First-principles data

## KGd(CO3)2 [C2/c, no. 15]
PBEsol ΔSCF, scaled to measurement results
est. first 4f-to-5d transition energy of Ce(III) in absorption: 3.44 eV

## ordered LiBaMgAlGe0.5Si0.5N4 [C2, no. 5]
PBEsol ΔSCF, scaled to measurement results
est. first 4f-to-5d transition energy of Ce(III) in absorption: 2.23 eV